How well do first-principles methods describe LaNi2Ge2 (I4/mmm)?

Debye temperature: calculated: r2SCAN+rVV10, from the elastic constants 298 K | expt.: 297 K (ThCr2Si2-type body-centred tetragonal, ceramic, calorimetric, low-temperature heat capacity)
Lattice constant a: calculated: PBEsol 4.157 Å; PBE 4.216 Å; r2SCAN 4.185 Å | expt.: 4.187 Å (CeAl2Ga2 type); 4.186 Å (ThCr2Si2-type body-centred tetragonal, 300 K, powder XRD)
Band gap: calculated: PBEsol 0.00 eV; vdW-DF-C09 0.00 eV; LDA 0.00 eV; revPBE 0.00 eV; HSE06 0.00 eV; r2SCAN+SOC 0.00 eV; HISS+SOC 0.00 eV; LDA (VWN) 0.00 eV; optB88-vdW 0.00 eV; r2SCAN 0.00 eV; PBE 0.00 eV; r2SCAN+rVV10 0.00 eV; LDA+SOC 0.00 eV; LAK 0.00 eV | expt.: 0 eV (a metal, no gap)
Lattice constant c: calculated: PBE 9.919 Å; PBEsol 9.776 Å; r2SCAN 9.894 Å | expt.: 9.904 Å (ThCr2Si2-type body-centred tetragonal, 300 K, powder XRD); 9.918 Å (CeAl2Ga2 type)